First-principles data

Crystal  Symmetry  Case  Theory  Result  observed
Cu₂YLaO₂Te₂  P4mm, tetragonal  neutral V(La), La-rich growth conditions  r²SCAN  E_f 6.63 eV  -
BiGa₂Sc₅  I4/mcm, tetragonal  -  r²SCAN  worst-axis ρ0λ 28.4 ×10⁻¹⁶ Ω m²; current spin polarization 41 %  -
In₄S₃  Cmc2₁, orthorhombic  -  r²SCANh  theoretical direct band gap 1.16 eV; density 5.03 g/cm3; energy above the convex hull of competing phases 16 meV atom⁻¹  -
Ba3NdRu2O9  P63/mmc  -  r²SCAN  energy separation to the next valence band of the same spin 0.00 eV  -
silicon(IV) oxide  C2/m, monoclinic  -  HSE06, on the structure from r²SCAN, of the electrons alone, at long wavelengths  optical birefringence from the HSE06 hybrid functional 0.203; HSE06 refractive index 1.535  SiO2 (quartz, P3121): size of the birefringence 0.009 (amethyst quartz), refractive index 1.553 (at 589.3 nm, 293 K)
chromium monosilicide  P2₁3, cubic  -  LAK  atomic volume 12.7 A^3/atom  volume 12.33 Å³/atom (diffraction)
RhTlK₂Cl₈  P2/m, monoclinic  -  r²SCAN+rVV10  minimum rhodium–chlorine bond distance d_min 2.34 Å; minimum thallium–chlorine bond distance d_min 2.51 Å; minimum potassium–chlorine bond distance d_min 3.02 Å  -
HfSrGe₂O₇  C2, monoclinic  -  r²SCAN  maximum longitudinal piezoelectric coefficient e33* 0.83 C/m2; maximum d33 over all directions 6.2 pC/N; maximum shear piezoelectric coefficient d 12.4 pC/N; hydrostatic piezoelectric strain coefficient (magnitude) 3.0 pC/N; longitudinal g_max 55.5 mV m/N; (k_t²)_max 3.3 %  -